1T-HfS2 (P-3m1); HSE06+D3; calculated direct gap E_g,dir 2.829 eV; hole effective mass (harmonic mean over directions) 0.797 mₑ
AgScSeS (R3m), electrons; r2SCAN with spin–orbit coupling (remark: The undoped crystal's own electrons and holes change the coefficient by 10 μV/K or more up to 10¹⁸ per cm³ at 900 K, and the second set's often at heavier doping and lower temperature too. Those values hang on the gap, and on giving electrons and holes the same relaxation time. r2SCAN usually makes a gap too narrow. HSE06 gives these bands a gap of 1.82 eV); thermopower at 300 K for a doping level of 1e+18 cm⁻³ -617 μV/K; thermopower at 300 K for a doping level of 1e+19 cm⁻³ -419 μV/K; thermopower at 300 K for a doping level of 1e+20 cm⁻³ -225 μV/K; thermopower at 300 K for a doping level of 1e+21 cm⁻³ -70 μV/K
Ir5CoV2 (Pbam); r2SCAN; V–Ir nearest-neighbor distance 2.58 Å; Co–Ir nearest-neighbor distance 2.60 Å
Cu2EuSrAs2 (P-3m1), with the lattice vectors of SrCaCu2As2; PBEsol; mean nearest-neighbour distance 2.651 Å; average Eu-site bond length (12 nearest neighbors) 3.093 Å
InMoNb14 (P4/mmm); r2SCAN; unscreened Drude plasma frequency ħω_p 5.05 eV; lowest-energy plasmon 11.57 eV; plasmonic quality factor −ε_1/ε_2 at 633 nm 0.46; opaque-surface solar absorptance α_sol 32 %; visible light transmittance of a 10 nm film 21 %; width of the energy range where the principal components of Re ε differ in sign 0.00 eV
Zr4CN3 (R-3m); r2SCAN; stiffness coefficient c11 467 GPa; stiffness coefficient c12 141 GPa; stiffness coefficient c13 155 GPa; stiffness coefficient c33 445 GPa; stiffness coefficient c44 183 GPa; stiffness coefficient c14 -26.3 GPa
Ga2BaO4 (Cmc2_1); r2SCAN; stiffness coefficient c11 111 GPa; stiffness coefficient c12 51.2 GPa; stiffness coefficient c13 37.0 GPa; stiffness coefficient c22 161 GPa; stiffness coefficient c23 77.4 GPa; stiffness coefficient c33 140 GPa
MgCu4Sn-type Ni4MgLa; r2SCAN (remark: metallic, and in good metals electrons carry most of the heat); electronic thermal conductivity LσT at 300 K (Wiedemann–Franz) 34 W/m·K; bulk/shear modulus ratio 2.46; longitudinal wave speed c_L 4.94 km s⁻¹; transverse speed of sound 2.54 km s⁻¹; average elastic wave velocity v_m 2.84 km s⁻¹; Debye temp. 345 K; theoretical minimum κ_L 0.93 W/m·K
GaInPdBa (R3m); PBEsol; ΔE_f -0.55 eV atom⁻¹
Au3Mg5 (I4/mcm); r2SCAN; average Mg Bader charge 1.50 e; average Au Bader charge -2.50 e
SnLa3 (Pm-3m); r2SCAN; La 5d PDOS per atom integrated over occupied states 2.3; centre of gravity of the occupied La 5d states with respect to the Fermi energy -1.24 eV; La 4f PDOS per atom integrated over occupied states 0.1; centre of gravity of the occupied La 4f states with respect to the Fermi energy -0.90 eV; Sn 5s PDOS per atom integrated over occupied states 1.3; centre of gravity of the occupied Sn 5s states with respect to the Fermi energy -7.09 eV
AuAgBa4O6 (Cmcm), at 20 GPa; r2SCAN; lattice parameter a 12.93 Å; unit-cell edge length b 5.416 Å; lattice parameter c 10.52 Å; mass density 8.564 g/cm^3; mean nearest-neighbour distance 2.182 Å; minimum distance from O to its nearest neighbors 1.976 Å; vs measured: AuAgBa4O6 (Cmcm): a = 13.275, b = 5.782, c = 11.396 Å (diffraction, on the paper's own axes)
C15H15CuNO5 (P2_1); HSE06; maximum absolute local magnetic moment on Cu (atomic-sphere integration) 0.74 μ_B
A15 PtMo3 (Pm-3n); HSE06; average DOS within approximately ±0.2 eV of the Fermi level 0.667 states/eV per atom
Ga2CuIr2MnV2 (P-4m2); r2SCAN; net spin moment 0.00 Bohr magnetons per atom
PdNi4Hf (F-43m); r2SCAN; stiffness coefficient c11 333 GPa; stiffness coefficient c12 148 GPa; stiffness coefficient c44 106 GPa
CrPtSe4 (C2/m); r2SCAN+rVV10; density of states at the Fermi level 0.39 per eV per atom
NaHSeO4 (P2_1/c); r2SCAN; band-gap shift per unit pressure 46.0 meV/GPa; calculated volumetric deformation potential of the energy gap -1.29 eV; calculated V(∂E_g^dir/∂V) -1.36 eV; K 28.2 GPa
TiHfScB6 (P-6m2); r2SCAN+rVV10; ΔE_f -1.04 eV atom⁻¹
InCu2Se3 (Cc); r2SCAN (remark: metallic, and in good metals electrons carry most of the heat); bulk/shear modulus ratio 3.23; longitudinal wave speed c_L 4.02 km s⁻¹; transverse speed of sound 1.88 km s⁻¹; average elastic wave velocity v_m 2.12 km s⁻¹; Debye temp. 222 K; theoretical minimum κ_L 0.54 W/m·K
Ag5Zr3 (P4/mmm); r2SCAN; wavelength at the reflectance minimum 740 nm; reflectance at the dip minimum 66 %
PdRhMg3 (Cmcm); r2SCAN; Mg–Rh nearest-neighbor distance 2.64 Å; Mg–Pd nearest-neighbor distance 2.66 Å
Bi3MgCa (Pbcm); r2SCAN+rVV10; D(E_F) with spin-orbit interaction 0.50 per eV per atom
Mg3MoN4 (C2/m); r2SCAN; bulk modulus 113 GPa